Within r2SCAN+rVV10, KBaGe6 (space group P-6m2) (wavelength: 633, thickness: 10) is found to have a lowest plasma energy Ep over electric-field directions of 1.92 eV, an Ep,mid/Ep,max of the three principal plasma energies of 0.20, a reflectance R at λ = 633 nm of 48 %, a −ε1/ε2 at 633 nm of 0.00, a CIELAB lightness of 74 and an a* (+ red, − green) of 3.
Within PET-OMAD-S (machine-learned potential), B3 beryllium sulphide (-0.5% [110] uniaxial strain) is found to have a cell volume per atom of 14.1 Å³ per atom.
A neutral In vacancy (next to 6 As) in In5GaAs6 (space group Amm2) (24-atom cell) was studied in r2SCAN, where its average DOS within approximately ±0.4 eV of the Fermi level equals 0.314 states/eV per atom.
orthorhombic Li2CuN (space group Pna21, no. 33) was studied in r2SCAN, where its ΔEf equals -0.20 eV atom⁻¹.
Experiment gives KCN (cubic, Fm-3m) a density of 1.553 g/cm³ (single crystal, 298 K). Within r2SCAN, monoclinic potassium cyanide (space group C2/m, no. 12) is found to have a calculated density of 1.87 g/cm³ and a cohesive energy (E_coh) of 4.77 eV atom⁻¹.
Within r2SCAN+rVV10 with independent particles and r2SCAN+rVV10's gap, where absorption reaches 1 per μm, Na4HgP2 (space group R-3m) (remark: by direct transitions alone, 0.60 eV above the indirect gap) is found to have a threshold energy hν for an absorption coefficient of 1 per micron of 1.77 eV.
BSb (space group F-43m) was studied in PBEsol, where its bulk modulus equals 106 GPa.
In the lab, Nb3Ir (Pm-3n) shows a Debye temperature of 409 K (polycrystal, calorimetric, low-temperature specific heat). A15 Nb3Ir was studied in PET-OMAD-S (machine-learned potential), where its longitudinal wave velocity of the polycrystalline aggregate equals 5.227 km/s, its shear sound speed (polycrystalline) equals 2.701 km/s and its Debye temperature from elastic constants equals 352.0 K.